NiGe2 (Pnnm) by PET-OMat-S (machine-learned potential) => mean atomic volume 16 Å³ per atom
β-hafnium nitride bromide by r2SCAN+D3(BJ) => mean atomic volume 18 Å³ per atom; vs lab value: HfNBr (Pmmn): volume = 21.12 Å³/atom (diffraction)